First-principles data

Crystal & Space group & System & Theory & Remark & Result & measured \\
\hline
C$_{16}$H$_{20}$NiO$_{10}$ & No. 2 & - & r2SCAN+rVV10 & - & nearest neighbours (H–O) 0.98 Å; nearest neighbours (H–C) 1.08 Å; nearest neighbours (C–O) 1.26 Å; nearest neighbours (C–C) 1.38 Å; nearest neighbours (Ni–O) 2.03 Å & - \\
Fe6O7F5 & P1 & - & HSE06 hybrid DFT & - & calculated least direct gap 1.90 eV & - \\
strontium cobalt silicide SrCoSi$_{3}$ & No. 107 & - & r2SCAN meta-GGA & - & shear modulus 55.9 GPa; Young's modulus 142 GPa & - \\
SrY$_{2}$Si$_{3}$O$_{10}$ & No. 2 & - & r2SCAN meta-GGA & - & mean Bader charge (Sr) 1.67 e; mean Bader charge (Y) 2.31 e; mean Bader charge (Si) 3.32 e; mean Bader charge (O) -1.62 e & - \\
gold oxide Au$_{2}$O$_{3}$ & No. 43 & - & r2SCAN meta-GGA & signs depend on the cell's orientation & piezoelectric strain coefficient (d15) 8.1 pC/N; piezoelectric strain coefficient (d24) -1.9 pC/N; piezoelectric strain coefficient (d31) 2.5 pC/N; piezoelectric strain coefficient (d32) 0.6 pC/N; piezoelectric strain coefficient (d33) -1.7 pC/N & - \\
Cu$_{2}$In$_{2}$Se$_{3}$S & No. 5 & - & r2SCAN + spin-orbit coupling & The undoped crystal's own electrons and holes change the coefficient by 10 μV/K or more up to 10¹⁸ per cm³ at 300 K, up to 10¹⁹ at 600 K and up to 10²⁰ at 900 K, and the second set's often at heavier doping and lower temperature too. Those values, of which some even have their sign reversed, hang on the gap, and on giving electrons and holes the same relaxation time. r2SCAN usually makes a gap too narrow. HSE06 gives these bands a gap of 0.85 eV & undoped conductivity over relaxation time (third, 300 K) 0.10 ×10¹⁸ per Ω m s; undoped conductivity over relaxation time (third, 600 K) 0.79 ×10¹⁸ per Ω m s; undoped conductivity over relaxation time (third, 900 K) 2.0 ×10¹⁸ per Ω m s & - \\
B$_{13}$C$_{2}$(0001) [R$\bar{3}$m]/AlF$_{3}$(0001) [R$\bar{3}$c] & - & - & r2SCAN+rVV10 & - & shortest distance across 1.42 Å; interface dipole -1.82 eV & - \\
calcium chromium oxide CaCrO$_{4}$ & No. 63 & - & r2SCAN meta-GGA & - & gap slope with pressure -25.9 meV/GPa; calculated gap slope with log volume 1.61 eV; calculated least direct gap slope with log volume 1.61 eV; hydrostatic bulk modulus 62.3 GPa & CaCrO4 (I41/amd): bulk modulus = 103.7 GPa (powder, energy-dispersive X-ray diffraction in a diamond anvil cell) \\
Fr2KLaBr6 & Fm-3m & - & r2SCAN+rVV10 & - & volume 42.5 Å³/atom & - \\
aragonite (CaCO$_{3}$) & - & (102)-oriented surface & r2SCAN meta-GGA & - & surface ionization energy 5.89 eV & - \\
KTiPSe$_{5}$ & No. 12 & - & perturbation theory (r2SCAN) & - & electronic permittivity, as AMSET was given it 6.7 & - \\
K2AuCuS2 & C2/m & - & DSH & - & calculated band gap 3.47 eV & - \\
CsSbS$_{2}$ & No. 14 & - & r2SCAN+rVV10 shifted to the HSE06 gap & - & refractive index at long wavelengths 2.38; electronic permittivity 5.67; refractive index at 589 nm 2.59; birefringence at long wavelengths 0.327; birefringence at 589 nm 0.472; Abbe number 7.2 & - \\
CdSO4·H2O & P21/c & interstitial Cd & HSE06 hybrid DFT & - & transition level above valence band (+2/0) 4.14 eV; transition level below conduction band (+2/0) 1.48 eV; transition level above valence band (0/-1) 4.72 eV; transition level below conduction band (0/-1) 0.91 eV; transition level above valence band (-1/-2) 4.93 eV; transition level below conduction band (-1/-2) 0.69 eV & - \\
SrAg$_{3}$In intermetallic & No. 8 & - & r2SCAN meta-GGA & - & bulk modulus 50 GPa & - \\
calcium rhodium tantalum oxide Ca$_{2}$RhTaO$_{6}$ & No. 14 & CB electrons & HSE06 + spin-orbit coupling & - & highest power factor over relaxation time (300 K) 29 ×10¹⁰ W/(m K² s); highest power factor over relaxation time (600 K) 61 ×10¹⁰ W/(m K² s); highest power factor over relaxation time (900 K) 88 ×10¹⁰ W/(m K² s) & - \\